Computed values

With PBEsol+SOC, we obtain for MnNb2O6 (manganese niobate) (C2/m, No. 12) a maximum spin magnetic moment on a single atom of 4.466 μB and a largest absolute orbital contribution to an atom's magnetic moment of 0.001 μB.
With r2SCAN+rVV10, we obtain for potassium cobalt oxide (KCoO2) (P4/nmm, No. 129) (biaxially strained by +2% in the (001) plane) (remark: not the ground state) a maximum spin magnetic moment on a single atom of 2.794 μB, an E(ε) − E(0) of 6.907 meV atom⁻¹ and a half-trace of the in-plane stress tensor (compression negative) of 3.845 GPa.
Calculations on chromium copper scandium nitride (CrCu2ScN) (P4/mmm, No. 123) with rev-vdW-DF2 (remark: doubtful: a reported test of magnetic order or of stability may not show what is said of it) yield a maximum spin magnetic moment on a single atom of 0.993 μB.
Calculations on scandium manganese tin nitride (Sc8Mn3SnN2) (Amm2, No. 38) with HISS yield a maximum spin magnetic moment on a single atom of 4.497 μB.
With LDA, we obtain for Cs6Li9SBr14 (Cm) a maximum spin magnetic moment on a single atom of 0.374 μB.
With HSE06, we obtain for magnesium iron oxide (MgFe2O3) (Immm, No. 71) a maximum spin magnetic moment on a single atom of 3.624 μB.
Calculations on Nb substituting for In in InN (F-43m) (1 in 16) with LAK yield a maximum spin magnetic moment on a single atom of 0.000 μB.
Calculations on magnesium vanadium sulfide (MgV2S4) (Fd-3m, No. 227) (up-up-down-down antiferromagnetic order) with r2SCAN yield a maximum spin magnetic moment on a single atom of 1.813 μB and an energy relative to the ferromagnetically initialized solution of -8.682 meV per V atom.
Calculations on vanadium gallium sulfide (V2GaS4) (I41/amd, No. 141) (under uniaxial strain of -1% in the [110] direction) with HSE06 yield a maximum spin magnetic moment on a single atom of 2.066 μB.
Calculations on barium manganese nitride (Ba2MnN3) (P-1, No. 2) with PBEsol yield a maximum spin magnetic moment on a single atom of 0.502 μB.
Calculations on intermetallic SrMnSn (P4/nmm, No. 129) with AM05 yield a maximum spin magnetic moment on a single atom of 3.887 μB.
Calculations on monoclinic gadolinium oxide (C2/m, No. 12) with r2SCAN yield a maximum spin magnetic moment on a single atom of 6.917 μB.
In the lab, unstrained RbFeCl3 (P63/mmc) shows an ordered moment of 2 μB (for Fe, 1.6 K, neutron powder diffraction). Calculations on rubidium iron chloride (RbFeCl3) (Pm-3m, No. 221) (under uniaxial strain of +0.75% in the [001] direction) with HSE06 yield a maximum spin magnetic moment on a single atom of 3.586 μB.
Calculations on BaCa5Ir2O12 (P1) with HSE06 yield a maximum spin magnetic moment on a single atom of 1.726 μB.
With r2SCAN, we obtain for Eu2CN2Cl2 (C2/m, No. 12) a maximum spin magnetic moment on a single atom of 6.850 μB.
With r2SCAN, we obtain for lithium cerium antimonide (Li3CeSb2) (P-3m1, No. 164) (+3.6% shear deformation between [11-20] and [1-100]) a maximum spin magnetic moment on a single atom of 1.013 μB, a median photon energy hν for optical transitions of 2.871 eV, an E(ε) − E(0) of 3.694 meV atom⁻¹ and a shear stress τ of 1.435 GPa.